Sc2PdCu (P4/mmm, #123) by PET-OMAD-S (machine-learned potential) (remark: without LO-TO splitting) → highest phonon wavenumber at q = 0 (without LO–TO splitting) 259 cm⁻¹
RbYS2 (R3m) by r²SCAN (remark: without LO-TO splitting) → highest phonon wavenumber at q = 0 (without LO–TO splitting) 274 cm⁻¹
BiSbS3 (P21/m, #11) by PET-OMAD-S (machine-learned potential) (remark: without LO-TO splitting) → highest phonon wavenumber at q = 0 (without LO–TO splitting) 312 cm⁻¹
CrMo3Ru2 (R-3m, #166) by HSE06 (remark: without LO-TO splitting) → highest phonon wavenumber at q = 0 (without LO–TO splitting) 397 cm⁻¹
zinc molybdenum oxide (P2/c, #13) by r²SCAN (remark: without LO-TO splitting) → highest phonon wavenumber at q = 0 (without LO–TO splitting) 878 cm⁻¹; vs observed: highest zone-centre phonon 878 cm⁻¹ (powder, FT-Raman)
RhZn8 (I4/mmm, #139) by PET-MAD-S 1.6 (machine-learned potential) (remark: doubtful: it relaxed to a cell whose proportions differ from the given one's by over 8%; without LO-TO splitting) → highest phonon wavenumber at q = 0 (without LO–TO splitting) 188 cm⁻¹
zinc tin diarsenide (P-4m2, #115) by r2SCAN+rVV10 (remark: without LO-TO splitting) → highest phonon wavenumber at q = 0 (without LO–TO splitting) 238 cm⁻¹
Cu2GaBS4 (I-42m, #121) by PBEsol (remark: without LO-TO splitting) → highest phonon wavenumber at q = 0 (without LO–TO splitting) 648 cm⁻¹
CdO (Fm-3m), +2.4% biaxial strain in the (001) plane by HISS (remark: without LO-TO splitting) → highest phonon wavenumber at q = 0 (without LO–TO splitting) 332 cm⁻¹; vs observed: unstrained CdO (rocksalt, Fm-3m): highest zone-centre phonon 262 cm⁻¹ (infrared measurements)
ZnRhF6 (R-3, #148) by PBEsol+U (remark: without LO-TO splitting) → highest phonon wavenumber at q = 0 (without LO–TO splitting) 605 cm⁻¹
Sc2SeP (R-3m, #166) by MACE-MPA-0 (machine-learned potential) (remark: without LO-TO splitting) → highest phonon wavenumber at q = 0 (without LO–TO splitting) 304 cm⁻¹
TiPd2 (I4/mmm, #139), -2% strain applied along the [001] axis by PBEsol (remark: without LO-TO splitting) → highest phonon wavenumber at q = 0 (without LO–TO splitting) 220 cm⁻¹
C8H20Br2CoO6 (P-1) by r2SCAN+rVV10 (remark: without LO-TO splitting) → highest phonon wavenumber at q = 0 (without LO–TO splitting) 3415 cm⁻¹
NaAlSbH (P63mc, #186), keeping the NaAlAsH lattice by PBEsol (remark: without LO-TO splitting) → highest phonon wavenumber at q = 0 (without LO–TO splitting) 1663 cm⁻¹
K2SrNi(NO2)6 (Fm-3, #202) by r2SCAN+U (remark: without LO-TO splitting) → highest phonon wavenumber at q = 0 (without LO–TO splitting) 1410 cm⁻¹
ordered In0.6Ga0.4Sb (R3m, #160) by PET-OMAD-S (machine-learned potential) (remark: without LO-TO splitting) → highest phonon wavenumber at q = 0 (without LO–TO splitting) 206 cm⁻¹
Sc2AsSe (R-3m, #166) by MACE-MPA-0 (machine-learned potential) (remark: without LO-TO splitting) → highest phonon wavenumber at q = 0 (without LO–TO splitting) 211 cm⁻¹
GdGa3O6 (R3, #146), +2.4% [0001] uniaxial strain, lateral dimensions fixed by PET-OMat-S (machine-learned potential) (remark: without LO-TO splitting) → highest phonon wavenumber at q = 0 (without LO–TO splitting) 610 cm⁻¹
Sc2AlMoO6 (R3) by r2SCAN+U (remark: without LO-TO splitting) → highest phonon wavenumber at q = 0 (without LO–TO splitting) 682 cm⁻¹
YNi2Si2 (I4/mmm), -2% biaxial strain in the (110) plane by r²SCAN (remark: without LO-TO splitting) → highest phonon wavenumber at q = 0 (without LO–TO splitting) 414 cm⁻¹
MnGaNbO6 (P42nm, #102) by r2SCAN+U (remark: without LO-TO splitting) → highest phonon wavenumber at q = 0 (without LO–TO splitting) 827 cm⁻¹
GdAlO3 (Pm-3m) by r²SCAN (remark: has imaginary modes; without LO-TO splitting) → highest phonon wavenumber at q = 0 (without LO–TO splitting) 760 cm⁻¹
YNbIr2Sb2 (Pmn21) by r²SCAN (remark: without LO-TO splitting) → highest phonon wavenumber at q = 0 (without LO–TO splitting) 250 cm⁻¹
Rb2Cu2HfS4 (C222, #21), +3% [001] uniaxial strain, lateral dimensions fixed by HSEsol (remark: without LO-TO splitting) → highest phonon wavenumber at q = 0 (without LO–TO splitting) 394 cm⁻¹
MgV4O10 (P-1, #2) by r2SCAN+U (remark: without LO-TO splitting) → highest phonon wavenumber at q = 0 (without LO–TO splitting) 1001 cm⁻¹
ordered Lu2Se1.5S1.5 (Pmc21, #26) by PBEsol (remark: without LO-TO splitting) → highest phonon wavenumber at q = 0 (without LO–TO splitting) 311 cm⁻¹
Ta6W5Ru (Immm, #71) by PET-OMat-S (machine-learned potential) (remark: without LO-TO splitting) → highest phonon wavenumber at q = 0 (without LO–TO splitting) 198 cm⁻¹
BiAlO3 (R3m, #160) by r²SCAN (remark: without LO-TO splitting) → highest phonon wavenumber at q = 0 (without LO–TO splitting) 663 cm⁻¹
MgNiO3 (R-3, #148) by r2SCAN+U (remark: without LO-TO splitting) → highest phonon wavenumber at q = 0 (without LO–TO splitting) 692 cm⁻¹
GaAl3BAs5 (R3m, #160), ε_biax = +1.5% in the (0001) plane, all other strains zero by r²SCAN (remark: without LO-TO splitting) → highest phonon wavenumber at q = 0 (without LO–TO splitting) 623 cm⁻¹
Zn3WN4 (Pmn21, #31) by r²SCAN (remark: without LO-TO splitting) → highest phonon wavenumber at q = 0 (without LO–TO splitting) 889 cm⁻¹
NiRuTeO6 (P-31c) by r2SCAN+U (remark: has imaginary modes; without LO-TO splitting) → highest phonon wavenumber at q = 0 (without LO–TO splitting) 697 cm⁻¹